Simulation summary

r2SCAN+rVV10 gives PrB6 (111) [Pm-3m] covered by W (111) [Im-3m] a work of separation per unit area of 3.13 J/m², a d_min (film–substrate) of 2.06 Å and a work function of W minus that of PrB6 of 0.239 eV.
r2SCAN gives rhombohedral La6IrO12 (R-3) (at T = 300 K) a median mean free path of heat-carrying phonons of 38 nm, a median group velocity of heat-carrying phonons of 2.6 km s⁻¹ and a median relaxation time of heat-carrying phonons of 16 ps.
HSE06+D3 gives orthorhombic SbOF (P2_12_12_1) a frequency of the highest-intensity Raman-active mode at the HSE06 level of 441 cm^-1, a Raman scattering efficiency of the strongest peak above 50 cm⁻¹ (HSE06) of 234.9 10⁻⁹ per cm and steradian, a HSE06 differential Raman cross section per unit volume summed over all non-LO lines above 50 cm⁻¹ of 744.5 10⁻⁹ per cm and steradian, an integrated intensity of the strongest Raman mode normalized to the total spectral area, calculated with HSE06 of 32 % and a HSE06 maximum zone-center phonon frequency without the non-analytical term correction of 770 cm^-1.
r2SCAN predicts that orthorhombic ZrTa2NbB4 (Pmm2) has a G of 198 GPa, a tensile modulus of 473 GPa, a Poisson's ratio of 0.19, a calculated density of 10.4 g/cm^3, a bulk modulus (K) of 256 GPa and an A_U of 0.14.
r2SCAN predicts that orthorhombic La2IrSi (Amm2) has a V_zz(Si) of -0.63 ×10²¹ V/m².
r2SCAN+rVV10 gives C21H14IN (P-1) a computed direct gap E_g,dir with spin-orbit coupling included of 2.33 eV.
r2SCAN+rVV10 predicts that rhombohedral HgCd4Se5 (R3m) has a constant-volume specific heat capacity at 298 K of 0.230 J/(g K).
G0W0 with spin-orbit coupling predicts that PbHfSe3 (Pnma) has a computed electronic band gap of 1.8 eV.
PBEsol gives tetragonal Rh4GaAl3 (P4/mmm) a B_0 of 214 GPa.
CAM-B3LYP gives monoclinic SiGeS4 (C2) (remark: doubtful: it includes the strain energy of another functional's geometry) an energy relative to the ordered I-4 structure of 2.969 meV atom⁻¹.
r2SCAN gives orthorhombic Ti3MoAl2 (Cmmm) (biaxial ε_∥ = -1.5%, (100) plane) a cell volume per atom of 16 Å3/atom.
r2SCAN+rVV10 with HSE06 band edges predicts that Se on the S site in trigonal AgScP2S6 (P-31c) (in the growth regime where the defect forms most readily) has a ΔE_f(q = 0) with the Fermi energy at the VBM of 0.03 eV and a ΔE_f(q = -2) with the Fermi energy at the VBM of 6.00 eV.
r2SCAN and r2SCAN+rVV10 gives triclinic BaAu2SiSeS3 (P1) a high-frequency dielectric constant ε_∞ of 6.16, a lattice contribution to the static dielectric constant of 5.66, a n of 2.48, a double refraction of 0.232, a sub-gap reflectivity R of 0.181 and an optical polarizability of 29.9 Å³ per formula unit.
r2SCAN gives orthorhombic Nb12PtAu3 (Pmmm) a L* value of 84, an a* of -1, a CIELAB b* (+ yellow, − blue) of 0.00 and a CIELAB chroma C* of 1.
r2SCAN predicts that monoclinic MgCdGe2O6 (C2/c) has an E above hull of 30 meV atom⁻¹, a cohesive energy per atom of 4.73 eV atom⁻¹ and a calculated density of 5.23 g/cm^3.
r2SCAN+rVV10 predicts that orthorhombic EuGa2Se4 (Cccm) has an E above hull of 7 meV atom⁻¹, a cohesive energy per atom of 3.95 eV atom⁻¹ and a calculated density of 5.57 g/cm^3. As measured, EuGa2Se4 (orthorhombic, Fddd) has a density of 5.48 g/cm³ (X-ray density).
r2SCAN predicts that Li on the Mg site next to N on the O site in B1 MgO has a transition level ε(0/3+) measured from the VBM of 0.26 eV, a transition level ε(-/0) measured from the VBM of 1.03 eV and a transition level ε(2-/-) measured from the VBM of 2.70 eV.
PBEsol+U predicts that paramontroseite VO2 (biaxial ε_∥ = +1%, (001) plane) has a net spin moment of 0.3 μB per atom.
BEEF-vdW predicts that Li2EuGeS4 (I-42m) has a formation energy of -1.3 eV atom⁻¹.
HSE06 gives Ba3CrN4 (Pnma) a computed electronic band gap of 2.6 eV.
r2SCAN+rVV10 predicts that monoclinic CrPaTe4 (C2/m) has a m_dh* of 2.0 m0, a 300 K effective density of valence-band states N_V of 6.8e+19 cm^-3 and an energy offset ΔE to the next same-spin valence band of 0.04 eV.
r2SCAN gives cubic KSrAs (F-43m) (constrained to the KSrP lattice) an avg. NN distance r_NN of 3.209 Å and an average distance from the As site to its 8 nearest neighbors of 3.209 Å.
r2SCAN+U+rVV10 predicts that trigonal CsBiMnCl6 (P312) has a hole effective mass in the ab plane of 12 m0 and a m_h* along c of 19 m0.
r2SCAN predicts that tetragonal CuPd2F6 (P4_2/mnm) has a net spin moment of 0.0 μB per atom.
r2SCAN+rVV10 predicts that monoclinic BaSn2S3 (C2/c) has an E above hull of 104 meV atom⁻¹, a cohesive energy per atom of 4.16 eV atom⁻¹, a calculated density of 4.59 g/cm^3 and a heat of formation with spin-orbit effects included of -1.093 eV atom⁻¹. Experiment gives BaSn2S3 (β, orthorhombic) a density of 5.055 g/cm³ (powder, calculated from X-ray cell).
r2SCAN+U gives orthorhombic YMnO3 (Pnma) (at 600 K) a 50% thermal conductivity accumulation frequency at 100 nm grain size of 93 cm^-1 and a 90% thermal conductivity accumulation frequency at 100 nm grain size of 443 cm^-1.
DD-RSH-CAM gives rhombohedral GaAlN2 (R-3m) (under 8 GPa pressure) a computed electronic band gap of 4.6 eV.
r2SCAN+rVV10 predicts that La2Zr2O7 (110) [Fd-3m] covered by ThN (100) [Fm-3m] has a d_min (film–substrate) of 2.13 Å and a dipole-induced potential shift at the interface of 0.49 eV.
HSE06 predicts that BaCeO3 (Pnma) has a computed smallest direct gap of 4.13 eV, a computed E_gap with SO coupling of 3.85 eV and a computed direct gap E_g,dir with spin-orbit coupling included of 3.85 eV. In the lab, it shows a band gap of 3.2 eV (perovskite) and an optical gap of 4.1 eV (at an unstated temperature, by optical absorption spectroscopy).
r2SCAN+rVV10 with HSE06 band edges predicts that P on S's site in KDyS2 (R-3m) (in the growth that favours it most) has a ΔE_f(q = +3) with the Fermi energy at the VBM of 0.00 eV, a ΔE_f(q = +2) with the Fermi energy at the VBM of 0.41 eV, a ΔE_f(q = +1) with the Fermi energy at the VBM of 0.98 eV, a ΔE_f(q = 0) with the Fermi energy at the VBM of 1.63 eV and a ΔE_f(q = -1) with the Fermi energy at the VBM of 2.92 eV.
r2SCAN+rVV10 with HSE06 band edges gives F-43m TiNiSn(110) on P-43m Cu3NbSe4(110) a hole barrier from TiNiSn into Cu3NbSe4 of 0.51 eV and an electron barrier from Cu3NbSe4 into TiNiSn of -1.04 eV.
r2SCAN+rVV10 gives tetragonal Y5RhPd4 (P4/mmm) a formation energy of -0.9 eV atom⁻¹.